Simulation summary

Compound, Space group, Case, experimental value, Method, Remark, Result
HfV3Si2C2, P3m1, -, -, PBEsol+DMFT, -, electronic heat capacity coefficient 14.888 mJ/(mol K²)
L21 Fe₂VSi, -, -, volume 11.15 Å³/atom (diffraction), DFT-r2SCAN, -, equilibrium volume at 300 K 11.26 Å3/atom; ρ(300 K) 7.03 g/cc; static bulk modulus B0 206 GPa; bulk modulus B at 0 K 200 GPa; bulk modulus B at 300 K 196 GPa; heat capacity Cp at 300 K 89.2 J/(mol K)
melt-quenched amorphous lanthanum hafnium oxide (La₀.₇₃Hf₀.₂₇O₁.₆₃₅), -, -, -, r²SCAN+rVV10, a learned potential made the glass, vibrational entropy S_vib at 300 K 3.04 k_B per atom; phonon zero-point energy 52.9 meV atom⁻¹
Zr8OsRu, P-1, -, -, PBEsol+DMFT, -, electronic heat capacity coefficient 29.50 mJ/(mol K²)
Mn6Co5Pt, Immm, -, -, DFT-r2SCAN, -, distance to the convex hull 70 meV atom⁻¹; atomization energy per atom 4.27 eV per atom; density of states at the Fermi level 0.74 per eV per atom; unrenormalised electronic heat capacity coefficient 20.9 mJ/(mol K²); calculated density 9.36 g/cc; DFT+SOC formation energy -0.214 eV per atom
VSeTe, P3m1, -, -, PBEsol+DMFT, -, electronic heat capacity coefficient 19.023 mJ/(mol K²)
Mg₃PdAl₃Ge₂, P6̄2m, -, -, DFT-r2SCAN, -, distance to the convex hull 22 meV atom⁻¹; atomization energy per atom 3.47 eV per atom; density of states at the Fermi level 0.18 per eV per atom; unrenormalised electronic heat capacity coefficient 3.87 mJ/(mol K²); calculated density 4.27 g/cc
CoPd3, R-3m, at 15 GPa, -, PBEsol+DMFT, -, electronic heat capacity coefficient 81.84 mJ/(mol K²)
La₂YMgO, P4/mmm, -, -, r²SCAN+rVV10, -, distance to the convex hull 38 meV atom⁻¹; atomization energy per atom 4.81 eV per atom; density of states at the Fermi level 0.85 per eV per atom; unrenormalised electronic heat capacity coefficient 10.05 mJ/(mol K²); calculated density 5.35 g/cc
Nb₃Au₂, I4/mmm, -, -, PBEsol+DMFT, -, electronic heat capacity coefficient 9.380 mJ/(mol K²)
Sr2Ni3, Cmce, -, -, DFT-r2SCAN, -, distance to the convex hull 92 meV atom⁻¹; atomization energy per atom 3.47 eV per atom; density of states at the Fermi level 0.51 per eV per atom; unrenormalised electronic heat capacity coefficient 6.05 mJ/(mol K²); calculated density 5.82 g/cc
stoichiometric Cu₂Al₃, -, -, -, DFT-r2SCAN, -, relative volume of formation 2.93 %; heat of formation -93.0 kJ/mol; energy with respect to the most stable combination of other phases -0.90 kJ/mol